Calculations on hole carriers in ZnZr(SO₄)₃ (R3c, no. 161) with r2SCAN+SOC (remark: The holes are so heavy that they may hop rather than move in bands, which the calculation assumes) yield a Seebeck coefficient at 900 K (doping 1e+18 per cm³) of 817 μV/K, a Seebeck coefficient at 900 K (doping 1e+19 per cm³) of 619 μV/K, a Seebeck coefficient at 900 K (doping 1e+20 per cm³) of 420 μV/K and a Seebeck coefficient at 900 K (doping 1e+21 per cm³) of 220 μV/K. With r²SCAN, we obtain for SrPF (Cmcm, no. 63) a bulk modulus of 60 GPa. With r²SCAN, we obtain for SrCo₂Al₉ (I4₁/amd, no. 141) a permittivity at 633 nm (ε1) of 1.7 and a permittivity at 633 nm (ε2) of 29. With r²SCAN, we obtain for Nb₃AuGa₂ (Cmmm, no. 65) an absorption of a small sphere in water (400 to 700 nm) of 12 μm²/μm³ and an absorption of a small sphere in water (700 to 1350 nm) of 5.5 μm²/μm³. Calculations on hole carriers in rubidium calcium bromide (RbCaBr₃) (Pnma, no. 62) with r2SCAN+SOC yield a Seebeck coefficient at 300 K (doping 1e+18 per cm³) of 643 μV/K, a Seebeck coefficient at 300 K (doping 1e+19 per cm³) of 446 μV/K, a Seebeck coefficient at 300 K (doping 1e+20 per cm³) of 255 μV/K and a Seebeck coefficient at 300 K (doping 1e+21 per cm³) of 102 μV/K. With r2SCAN+U, we obtain for TmCuB₅O₁₀ (Ibam, no. 72) an electrons per atom (filled shells, O 2p) of 4.9 and a band centre from the valence band top (filled shells, O 2p) of -3.56 eV. Calculations on Rb₃Sr₂NpSe₆ (C2/m, no. 12) with r2SCAN+rVV10 yield an elastic constant (C44) of 20.5 GPa, an elastic constant (C55) of 21.0 GPa, an elastic constant (C66) of 19.6 GPa, an elastic constant (C15) of -7.1 GPa, an elastic constant (C25) of 8.1 GPa and an elastic constant (C35) of 0.8 GPa. Experimentally, LiPd2Sn (Fm-3m) has a volume of 15.36 Å³/atom (diffraction). Calculations on LiPd₂Sn (Fm3̄m, no. 225) with PBEsol yield a volume of 15.3 Å³/atom. Calculations on Ta₇PtB₈ (Pmmn, no. 59) with r²SCAN yield a shear modulus of 205 GPa and a Young's modulus of 501 GPa. With r2SCAN+SOC, we obtain for RbSc5Te8 (C2/m) (remark: The undoped crystal's own electrons and holes change the coefficient by 10 μV/K or more up to 10¹⁹ per cm³ at 600 K and up to 10¹⁹ at 900 K, and the second set's often at heavier doping and lower temperature too. Those values hang on the gap, and on giving electrons and holes the same relaxation time. r2SCAN usually makes a gap too narrow. HSE06 gives these bands a gap of 0.71 eV) a undoped Seebeck coefficient (300 K) of 245 μV/K, a undoped Seebeck coefficient (600 K) of 133 μV/K and a undoped Seebeck coefficient (900 K) of 97 μV/K. Calculations on Li₃Tl₂NiO₆ (C2/m, no. 12) with r2SCAN+U yield an electron density of states mass of 3.9 m_e, an effective density of conduction states at 300 K of 1.9e+20 per cm³, a distance to the next conduction band of its spin of 1.12 eV, a hole mass of 2.4 m_e, a hole density of states mass of 3.9 m_e and an effective density of valence states at 300 K of 1.9e+20 per cm³. Calculations on Ba3Mg6Pt3Ag2Au (Fmm2) (-3% biaxial strain in the (010) plane) with PBEsol (remark: doubtful: the average over energy may be far from the value at the Fermi level itself, and can even change the other way) yield a density of states within about 0.4 eV of the Fermi level of 0.436 states/eV per atom. With r2SCAN+U, we obtain for HgZnCoF₆ (P3̄1c, no. 163) a volume of 13.2 Å³/atom. With r2SCAN+U, we obtain for Cs2KWF6 (R-3m) an other spins edge below the valence band top of 4.15 eV and an other spins edge above the conduction band bottom of 0.26 eV. Calculations on NiAsF (P21) with r2SCAN shifted to the HSE06 gap yield a refractive index at long wavelengths of 4.24, an electronic permittivity of 18.0, a refractive index at 589 nm of 4.66, a birefringence at long wavelengths of 1.809, a birefringence at 589 nm of 2.588 and an onset of direct absorption at 1 per μm of 1.09 eV. Calculations on C₁₆H₁₄S₄ (P2₁/c, no. 14) with HSE06 yield a calculated band gap of 2.86 eV.